First-principles data

Within r2SCAN, DyScHg2 (Fm-3m) is found to have a density ρ of 10.85 g/cm³, an E_hull (compound itself excluded from the hull) of 8 meV per atom and a total DOS at the Fermi energy of 0.81 per eV per atom.
Within r2SCAN, hcp Ta is found to have a density ρ of 16.20 g/cm³, an avg. NN distance rNN of 2.891 Å, a cell length a of 2.891 Å, a cell parameter along the c axis of 5.123 Å and a shortest Ta nearest-neighbor distance of 2.891 Å. Experiment gives Ta (Im-3m) a density of 16600 kg/m³ (at STP).
Within r2SCAN, Hf2Zr3Ge5 (Pnma) is found to have a density ρ of 8.90 g/cm³, an E_hull (compound itself excluded from the hull) of 12 meV per atom, a cohesive energy of 5.72 eV atom⁻¹ and a total DOS at the Fermi energy of 0.16 per eV per atom.
MgSc2O4 (P4122) was studied in r²SCAN+U, where its density ρ equals 3.55 g/cm³.
Within r2SCAN, CuZn2GaTe4 (I-4) is found to have a density ρ of 5.75 g/cm³, an E_hull (compound itself excluded from the hull) of 6 meV per atom and a cohesive energy of 2.79 eV atom⁻¹.
Within r2SCAN, wurtzite SiC is found to have a density ρ of 3.22 g/cm³, an E_hull (compound itself excluded from the hull) of -295 meV per atom and a cohesive energy of 6.44 eV atom⁻¹. In experiments on SiC (P63mc), the density is 3.2 g/cm³ (2H wurtzite, single crystal, X-ray density, X-ray diffraction). In experiments on SiC (zincblende, F-43m), the cohesive energy is 6.15 eV per atom.
La2RhPdB2N2 (C222) was studied in r2SCAN, where its density ρ equals 7.829 g/cm³, its avg. NN distance rNN equals 1.905 Å, its cell length a equals 5.475 Å, its lattice parameter b equals 16.42 Å and its cell parameter along the c axis equals 7.597 Å.
W3Se2S4 (P-6m2) was studied in r²SCAN+rVV10, where its density ρ equals 7.93 g/cm³.
TcCCl7 (P-1) was studied in r²SCAN+rVV10, where its density ρ equals 2.80 g/cm³, its E_hull (compound itself excluded from the hull) equals 5 meV per atom and its cohesive energy equals 3.32 eV atom⁻¹.
β-YbBO3 was studied in r2SCAN, where its density ρ equals 6.75 g/cm³.
Ca2Zn2As3 (C2/m) was studied in r2SCAN, where its density ρ equals 4.76 g/cm³, its E_hull (compound itself excluded from the hull) equals 8 meV per atom and its cohesive energy equals 3.18 eV atom⁻¹.
Ti2TaC3 (P-3m1) was studied in r2SCAN, where its density ρ equals 8.25 g/cm³, its E_hull (compound itself excluded from the hull) equals 20 meV per atom, its cohesive energy equals 7.62 eV atom⁻¹ and its total DOS at the Fermi energy equals 0.24 per eV per atom.
Fe4Si7 (P-4c2) was studied in r2SCAN, where its density ρ equals 5.40 g/cm³, its E_hull (compound itself excluded from the hull) equals 193 meV per atom, its cohesive energy equals 4.76 eV atom⁻¹ and its total DOS at the Fermi energy equals 0.20 per eV per atom.
2H-WTe2 was studied in r²SCAN+rVV10, where its density ρ equals 9.46 g/cm³, its E_hull (compound itself excluded from the hull) equals 30 meV per atom and its cohesive energy equals 4.55 eV atom⁻¹. Experimentally, WTe2 (orthorhombic, Pmn21) has a density of 9.43 g/cm³ (298 K).
NaCaMnO4 (Cmcm) was studied in r²SCAN+U, where its density ρ equals 3.18 g/cm³ and its E_hull (compound itself excluded from the hull) equals 36 meV per atom.
Within r2SCAN, BaZn2AsP (P21/c) is found to have a density ρ of 5.38 g/cm³ and a cohesive energy of 3.05 eV atom⁻¹.
Within r²SCAN+rVV10, Si3As2Se3 (Cmc21) is found to have a density ρ of 4.16 g/cm³, an E_hull (compound itself excluded from the hull) of 54 meV per atom and a cohesive energy of 3.86 eV atom⁻¹.
Pd5Hg3Cd5S3 (Pmmm) was studied in r²SCAN+rVV10, where its density ρ equals 9.93 g/cm³, its E_hull (compound itself excluded from the hull) equals 146 meV per atom, its cohesive energy equals 2.89 eV atom⁻¹ and its total DOS at the Fermi energy equals 0.28 per eV per atom.
Within r2SCAN, NaLiZnTe2 (P3m1) is found to have a density ρ of 4.44 g/cm³, an E_hull (compound itself excluded from the hull) of 15 meV per atom and a cohesive energy of 2.65 eV atom⁻¹.
Y2Ti2Ge2N (I4/mmm) was studied in r2SCAN, where its density ρ equals 5.62 g/cm³ and its bulk modulus B equals 105 GPa.
Within r2SCAN, Ta9W12SnBi (I4/mmm) is found to have a density ρ of 16.91 g/cm³, an E_hull (compound itself excluded from the hull) of 30 meV per atom, a cohesive energy of 7.59 eV atom⁻¹ and a total DOS at the Fermi energy of 0.47 per eV per atom.
Within r2SCAN, Mg2NiGe (P21/m) is found to have a density ρ of 4.52 g/cm³, an E_hull (compound itself excluded from the hull) of 112 meV per atom, a cohesive energy of 3.23 eV atom⁻¹ and a total DOS at the Fermi energy of 0.38 per eV per atom.
Cu3Ag4AuAl (Cm) was studied in r2SCAN, where its density ρ equals 10.31 g/cm³, its avg. NN distance rNN equals 2.692 Å, its cell length a equals 11.87 Å, its lattice parameter b equals 3.862 Å, its cell parameter along the c axis equals 8.357 Å and its conventional-cell β equals 134.7 deg.
Zr6PdZn (Pm-3) was studied in r2SCAN, where its density ρ equals 7.26 g/cm³, its E_hull (compound itself excluded from the hull) equals 66 meV per atom, its cohesive energy equals 5.17 eV atom⁻¹ and its total DOS at the Fermi energy equals 1.27 per eV per atom.
AgMoPO4F2 (I-4) was studied in r²SCAN+rVV10, where its density ρ equals 4.34 g/cm³, its E_hull (compound itself excluded from the hull) equals 40 meV per atom and its cohesive energy equals 5.00 eV atom⁻¹.
a-Si0.78La0.22O0.811N0.719 was studied in r²SCAN+rVV10 (remark: a learned potential made the glass), where its density ρ equals 3.760 g/cm³, its Young's modulus E equals 118.654 GPa, its average cation coordination equals 4.625, its average bond length equals 1.979 Å and its formation energy E_f equals -2.215 eV atom⁻¹.
a-(SiO2)0.81(B2O3)0.119(Al2O3)0.071 was studied in r²SCAN+rVV10 (remark: a learned potential made the glass), where its density ρ equals 2.172 g/cm³, its Young's modulus E equals 57.273 GPa, its average cation coordination equals 3.802, its average bond length equals 1.595 Å and its formation energy E_f equals -2.894 eV atom⁻¹.
Ca2Pd2O5 (Pmc21) (nonmagnetic calculation) was studied in r2SCAN, where its density ρ equals 5.50 g/cm³ and its cohesive energy equals 4.71 eV atom⁻¹.
Within r2SCAN, Cs2TlGe3F9 (P1) is found to have a density ρ of 4.40 g/cm³, an E_hull (compound itself excluded from the hull) of 84 meV per atom and a cohesive energy of 4.00 eV atom⁻¹.
Within r2SCAN, rock-salt ZnO (Fm-3m) is found to have a density ρ of 6.902 g/cm³, an avg. NN distance rNN of 2.139 Å, a cell length a of 4.278 Å and an average distance from Zn to its 6 nearest neighbors of 2.139 Å. When ZnO (Fm-3m) is measured, the density is 6.91 g/cm³ (rock salt) and a = 4.28 Å (powder, energy-dispersive synchrotron X-ray diffraction).
Within r2SCAN, Ca2LaPtO6 (P21/c) is found to have a density ρ of 6.17 g/cm³.
Within r2SCAN, PbLu2S4 (Fd-3m) is found to have a density ρ of 6.03 g/cm³, an E_hull (compound itself excluded from the hull) of 48 meV per atom and a cohesive energy of 5.12 eV atom⁻¹. Experiment gives PbLu2S4 (phase not stated) a density of 6.964 g/cm³ (orthorhombic, X-ray density).